Computed values

Within rev-vdW-DF2, LaPtGe3 [P2/m] (remark: doubtful) is found to have a density of states N(E) averaged over approximately EF ± 0.2 eV of 0.334 states/eV per atom.
NbNiCuAl [P-6m2] was studied in LDA (VWN), where its density of states N(E) averaged over approximately EF ± 0.2 eV equals 0.478 states/eV per atom.
Within SCAN, In2CaGe [Fm-3m] is found to have a density of states N(E) averaged over approximately EF ± 0.2 eV of 0.326 states/eV per atom and a Fermi velocity averaged over the Fermi surface of 10.10 10⁵ m/s.
Within GGA-PBEsol, Cu5Sn [R32] is found to have a density of states N(E) averaged over approximately EF ± 0.2 eV of 0.285 states/eV per atom, a Drude plasma energy ħω_p averaged over directions of 6.711 eV, an intraband plasma frequency ωp (E ∥ ab) of 6.804 eV, an ωp ∥ c of 6.522 eV, a direction-averaged ρλ of 9.941 10⁻¹⁶ Ω m² and a resistivity–mean free path product in the basal plane of 9.306 10⁻¹⁶ Ω m².
CaIrSn2 [Cmcm] (+1.5% [010]/[001] shear strain) was studied in r²SCAN, where its density of states N(E) averaged over approximately EF ± 0.2 eV equals 0.349 states/eV per atom, its energy relative to the unstrained structure equals 0.724 meV/atom and its shear stress component equals 0.687 GPa.
Within revTPSS, HfBi2 [P4/nmm] is found to have a density of states N(E) averaged over approximately EF ± 0.2 eV of 0.403 states/eV per atom.
In experiments on MnCoGe (P63/mmc), the ordered moment is 2.4 μB (hexagonal Ni2In-type, for Mn, NMR). Within HSE06, MnCoGe [P6_3/mmc] is found to have a density of states N(E) averaged over approximately EF ± 0.2 eV of 0.293 states/eV per atom, a spin polarization near EF of -17.77 % and a largest on-site spin moment of 3.965 Bohr magnetons.
Within MS1, HfWN(11-20) [P3m1] (4.7 Å thick film) is found to have a density of states N(E) averaged over approximately EF ± 0.2 eV of 0.522 states/eV per atom.
Au8Ag3Ga2(110) [Cmmm] (13.9 Å thick film) was studied in r²SCAN, where its density of states N(E) averaged over approximately EF ± 0.2 eV equals 0.256 states/eV per atom.
Within r²SCAN, a film, in (110) orientation, of ScSbSe (film thickness ~11 Å, plane indexed on the ordered lattice) is found to have a density of states N(E) averaged over approximately EF ± 0.2 eV of 0.422 states/eV per atom.
Within HSE06, the (10-10) surface of Sr2CaAg3 [P-3m1] (9.3 Å film) is found to have a density of states N(E) averaged over approximately EF ± 0.2 eV of 0.580 states/eV per atom.
The (010) surface of NbW3Mo8 [Cmmm] (9.4 Å film) was studied in GGA-PBEsol, where its density of states N(E) averaged over approximately EF ± 0.2 eV equals 0.767 states/eV per atom.
As measured, unstrained NbCo2Al (Fm-3m) has an ordered moment of 0.67 μB (for Co). NbCo2Al [Fm-3m] (on the lattice of NbIr2Al) was studied in SOGGA, where its density of states N(E) averaged over approximately EF ± 0.2 eV equals 0.295 states/eV per atom, its Fermi velocity averaged over the Fermi surface equals 3.473 10⁵ m/s, its spin polarization near EF equals 94.49 % and its largest on-site spin moment equals 1.092 Bohr magnetons.
Within r²SCAN, rutile TaO2 (-1.2% isotropic strain within the (110) plane) is found to have a density of states N(E) averaged over approximately EF ± 0.2 eV of 0.340 states/eV per atom, an energy relative to the unstrained structure of 7.709 meV/atom and a mean biaxial stress (tension positive) of -8.668 GPa.
V5Pd [P4/mmm] (-0.8% isotropic strain within the (001) plane) was studied in r²SCAN, where its density of states N(E) averaged over approximately EF ± 0.2 eV equals 1.016 states/eV per atom, its energy relative to the unstrained structure equals 1.708 meV/atom and its mean biaxial stress (tension positive) equals -2.405 GPa.
Within HSE06, SrPdAg4 [P-6m2] (biaxially strained by -3% in the (10-10) plane, cell otherwise fixed) is found to have a density of states N(E) averaged over approximately EF ± 0.2 eV of 0.267 states/eV per atom, an energy relative to the unstrained structure of 22.35 meV/atom and a mean biaxial stress (tension positive) of -6.098 GPa.